Calculated properties

When RaCaSeTe in R3m is calculated with r2SCAN meta-GGA, the volume is 36.1 Å³/atom.

When TlInBrCl in R3m is calculated with r²SCAN+rVV10, the volume is 33.2 Å³/atom.

We ran HSE06 hybrid DFT on KBiSn2O6 in P4mm and found that its volume is 13.6 Å³/atom.

When Mg3Sc3Rh2 in P-62m is calculated with HSE06 hybrid DFT, the volume is 19.8 Å³/atom.

We ran CHGNet 0.3.0 (machine-learned potential) on CdAg3 in P63/mmc (+0.75% biaxial strain in the (0001) plane) and found that its volume is 18.8 Å³/atom.

We ran r2SCAN meta-GGA on FeCoAl2 in P4/mmm and found that its volume is 11.8 Å³/atom.

When Ti3CrC4 in Pm-3m is calculated with r2SCAN meta-GGA, the volume is 9.8 Å³/atom.

When Sc3Al2 in P4_2/mnm is calculated with r2SCAN meta-GGA, the volume is 21.2 Å³/atom.

We ran DFT (PBEsol) on CsNaCdSe2 in I-4m2 and found that its volume is 29.7 Å³/atom.

We ran r2SCAN meta-GGA on Fe2Pd9Au in P4/mmm and found that its volume is 14.8 Å³/atom.

When Sc3P2 in Pnma is calculated with r2SCAN meta-GGA, the volume is 19.0 Å³/atom.

In experiments on ScRhSi2 (Pnma), the volume is 15.06 Å³/atom (diffraction). When ScRhSi2 in Pnma is calculated with r2SCAN meta-GGA, the volume is 15.1 Å³/atom.

When KSn2I5 in I4/mcm is calculated with r²SCAN+rVV10, the volume is 37.7 Å³/atom.

We ran r2SCAN meta-GGA on Zr4TiZn7 in P-1 and found that its volume is 17.4 Å³/atom.

When Li4PaSe4 in C2/m is calculated with r2SCAN meta-GGA, the volume is 25.8 Å³/atom.

Measurements on CsH (Fm-3m) find a volume of 32.40 Å³/atom (diffraction). We ran r²SCAN0 on rocksalt CsH and found that its volume is 32.4 Å³/atom.

We ran r²SCAN+rVV10 on Cs2SiBrCl5 in I4mm and found that its volume is 29.3 Å³/atom.

When SrTi2HfO6 in P4/mmm (P = 4 GPa) is calculated with r2SCAN meta-GGA, the volume is 11.3 Å³/atom.

In the lab, TaPbSe2 (P-6m2) shows a volume of 23.96 Å³/atom (diffraction). We ran DFT (PBEsol) on TaPbSe2 in Cmcm and found that its volume is 23.7 Å³/atom.

We ran r²SCAN+rVV10 on CdAlSbTe in R3m and found that its volume is 31.6 Å³/atom.

We ran DFT (PBEsol) on YLuF2Cl4 in C2 and found that its volume is 19.6 Å³/atom.

We ran DFT (PBEsol) on PdPtCu2O4 in P2/m (under uniaxial strain of -3% in the [001] direction) and found that its volume is 10.9 Å³/atom.

We ran r2SCAN meta-GGA on In5CN4 in I4/m (under biaxial strain of +2.25% in the (110) plane) and found that its volume is 13.3 Å³/atom.

We ran r2SCAN meta-GGA on Ba2LuSbO6 in Fm-3m and found that its volume is 14.6 Å³/atom.